{"compound": "La₄PdTe₃", "space_group": "Cmmm", "method": "r2SCAN+rVV10", "theoretical band gap with spin-orbit coupling [eV]": 0.00}
{"compound": "InGaZnO₄", "space_group": "P2/m", "system": "Li_Zn-V_In complex, an ordered alloy", "method": "hybrid DFT (HSE06)", "remark": "Li_Zn–v_In can rearrange into a lower defect", "net spin moment (charge -3) [μB]": 1}
{"compound": "Mn₃Pd₂", "space_group": "Pmmm", "method": "r2SCAN+rVV10", "magnetic moment [μB per atom]": 0.00}
{"compound": "SrHgO₂", "space_group": "R3̄m", "method": "DFT (r2SCAN)", "static dielectric constant": 6.9}
{"compound": "Sc₄Ni₂RuIn", "space_group": "R3̄m", "method": "DFT (r2SCAN)", "mean Bader basin volume (Sc) [Å³]": 11.2, "mean Bader basin volume (Ni) [Å³]": 21.1, "mean Bader basin volume (Ru) [Å³]": 26.0, "mean Bader basin volume (In) [Å³]": 27.9}
{"compound": "La6ZnGa3", "space_group": "P21/m", "method": "DFT (r2SCAN)", "states at the Fermi level [per eV per atom]": 0.76}
{"compound": "Ni₃Sn₄", "space_group": "C2/m", "method": "r2SCANh", "formation energy [eV per atom]": -0.19, "measured": "formation enthalpy -168 kJ/mol"}
{"compound": "ScAu7Zn5", "space_group": "Imm2", "method": "DFT (r2SCAN)", "states at Fermi level with spin-orbit coupling [per eV per atom]": 0.36}
{"compound": "LaAgTa₂O₇", "space_group": "Imma", "method": "DFT (r2SCAN)", "volume [Å³ per atom]": 13.4}
{"compound": "CaFe2O4-type MgAl₂O₄", "system": "Al_Mg, in the growth that favours it most", "method": "r2SCAN with HSE06 band edges", "formation energy with Fermi level at valence band top (charge +1) [eV]": -2.69, "formation energy with Fermi level at valence band top (charge 0) [eV]": 3.15, "formation energy with Fermi level at valence band top (charge -1) [eV]": 9.43}
{"compound": "Rb3NbSeTe3", "space_group": "R3m", "system": "+2.4% biaxial strain in the (0001) plane", "method": "DFT (r2SCAN)", "lattice constant a [Å]": 12.92, "lattice constant c [Å]": 7.225, "density [g/cm³]": 3.870, "mean distance to the nearest neighbour [Å]": 2.875, "shortest distance from Se to its first shell of neighbours [Å]": 2.369, "longest distance from Se to its first shell of neighbours [Å]": 2.369}
{"compound": "Al₅As₃S₃", "space_group": "Pmm2", "system": "C_As, site 1c at 0.5 0 0.26", "method": "r2SCAN with HSE06 band edges", "transition level above valence band (0/-1) [eV]": 0.08, "transition level below conduction band (0/-1) [eV]": 2.23}
{"compound": "1T-SnS₂", "system": "Snᵢ", "method": "r2SCAN+rVV10 with HSE06 band edges", "remark": "further charges may be stable", "zero phonon line (electron capture at charge +3) [eV]": 1.58, "relaxation energy (electron capture at charge +3) [eV]": 0.18, "mean phonon energy (electron capture at charge +3) [meV]": 32, "lower bound on the Huang Rhys factor (electron capture at charge +3)": 5.6, "emission peak if radiative (electron capture at charge +3) [eV]": 1.40}
{"compound": "Hf₃VN₄", "space_group": "Pmmm", "system": "on the lattice of Hf3TiN4", "method": "r2SCAN+rVV10", "magnetic moment [μB per atom]": 0.27}
{"compound": "SrMg₁₁Zn", "space_group": "C2/m", "method": "DFT (r2SCAN)", "resistivity times mean free path along worst axis [×10⁻¹⁶ Ω m²]": 21.4}
{"compound": "molybdenite (MoS₂)", "space_group": "P6₃/mmc", "system": "Cl_S-Ta_Mo complex", "method": "hybrid DFT (HSE06)", "remark": "shallow levels aren't counted", "highest stable charge [e]": 0, "lowest stable charge [e]": -1}
{"compound": "Cs₂PaW₃O₁₂", "space_group": "R3̄m", "method": "DFT (r2SCAN)", "plasma frequency [eV]": 1.81, "rms Fermi velocity [×10⁵ m/s]": 2.44, "resistivity times mean free path [×10⁻¹⁶ Ω m²]": 38.7, "lowest plasma frequency [eV]": 1.69, "highest plasma frequency [eV]": 2.02, "resistivity times mean free path along best axis [×10⁻¹⁶ Ω m²]": 31.0}
{"compound": "Na₂(SH)I", "space_group": "P2₁/m", "method": "DFT (r2SCAN)", "bulk modulus [GPa]": 20}
{"compound": "CaAsO2I", "space_group": "P21/m", "method": "r2SCAN shifted to the HSE06 gap+SOC", "refractive index at 589 nm (at 51° from a)": 2.08, "refractive index at 589 nm (at 37° from c)": 2.15, "refractive index at 589 nm (along b)": 2.20}
{"compound": "Cd₂B₂O₅", "space_group": "P1̄", "method": "hybrid DFT (HSE06)", "magnetic moment [μB per atom]": 0.00}
{"compound": "cubic perovskite SrSiO₃", "system": "-0.8% uniaxial strain along [110]", "method": "DFT (r2SCAN)", "volume [Å³ per atom]": 9.8, "measured": "unstrained SrSiO3 (C2/c): volume 14.87 Å³/atom (293 K, diffraction)"}
{"compound": "rock-salt CaO", "space_group": "Fm3̄m", "system": "Na_Ca", "method": "r2SCAN with HSE06 band edges", "remark": "further charges may be stable", "transition level above valence band (0/-1) [eV]": 0.81, "transition level below conduction band (0/-1) [eV]": 4.50}
{"compound": "La₂RhPd₃Sb₄", "space_group": "P4̄m2", "method": "DFT (r2SCAN)", "density [g/cm³]": 8.67}
{"compound": "RbNaPH", "space_group": "P3m1", "method": "r2SCAN+rVV10 shifted to the HSE06 gap", "theoretical onset above band gap [eV]": 0.27, "onset of direct absorption at 10 per μm [eV]": 3.03, "direct absorption at 589 nm [per μm]": 0.00, "efficiency of an ideal solar cell 0.5 μm thick by direct absorption [%]": 16.1}
{"compound": "BaCu₂Te₂(100) surface", "space_group": "Pnma", "system": "terminated by Ba over Te, from the bulk band edges", "method": "hybrid DFT (HSE06)", "surface electron affinity [eV]": 2.61}
{"compound": "Y₂Ga₄Al₃", "space_group": "Cmce", "method": "DFT (r2SCAN)", "absorption of a small sphere in water (400 to 700 nm) [μm²/μm³]": 10, "absorption of a small sphere in water (700 to 1350 nm) [μm²/μm³]": 3.3}
{"compound": "Cs₂Pb(NO₃)₂Cl₂", "space_group": "I4₁/amd", "method": "DFT (r2SCAN)", "remark": "without LO-TO splitting", "highest zone-center phonon [cm⁻¹]": 1500}
{"compound": "Mg₂GeSe₄", "space_group": "I4̄2m", "method": "r2SCAN+rVV10", "energy above hull [meV/atom]": 58, "cohesive energy [eV/atom]": 3.58, "density [g/cm³]": 3.83}
{"compound": "NbCoPd", "space_group": "Imm2", "method": "PET-OMat-S (machine-learned potential)", "remark": "doubtful", "shear modulus (Hill average) [GPa]": 40.03, "Young's modulus (Hill average) [GPa]": 111.8, "Poisson's ratio (Hill average)": 0.397, "longitudinal speed of sound in a polycrystal [km/s]": 4.923, "transverse speed of sound in a polycrystal [km/s]": 2.036, "elastic Debye temperature [K]": 279.4}
{"compound": "a-Si₀.₆₇La₀.₂Zr₀.₁₃O₁.₀₅₁N₀.₅₆₆", "method": "r2SCAN+rVV10", "remark": "a learned potential made the glass", "Cahill-Pohl minimum thermal conductivity at 300 K [W/(m K)]": 1.1, "Cahill-Pohl minimum thermal conductivity at high temperature [W/(m K)]": 1.2, "longitudinal speed of sound [km/s]": 5.90, "transverse speed of sound [km/s]": 3.19}
{"compound": "Z-phase NbCrN", "system": "Sb_Nb, 1 in 8", "method": "r2SCAN-L", "substitution energy [eV]": 5.56}
{"compound": "Co2MnGe", "space_group": "Fm-3m", "method": "r2SCAN+SOC", "spin magnetisation [T]": 1.27, "measured": "saturation magnetisation 1.259 T (L21)"}